DFT results

We ran r2SCAN+rVV10 on C18H12N6O4Zn (space group C2, monoclinic) and found that its mean atomic volume is 10.2 Å3/atom. As measured, C18H12N6O4Zn (C2) has a volume of 10.78 Å³/atom (293 K, diffraction). When Al6BAs7 (space group R3m, rhombohedral) is calculated with GGA-PBEsol, the formation energy per atom is -0.28 eV per atom.